First-principles data

formula & symmetry & experiment & method & V/N [Å³/atom] \\
\hline
C5H5N5O2 & P-1 & volume 10.46 Å³/atom (295 K, diffraction) & r2SCAN+rVV10 & 9.7 \\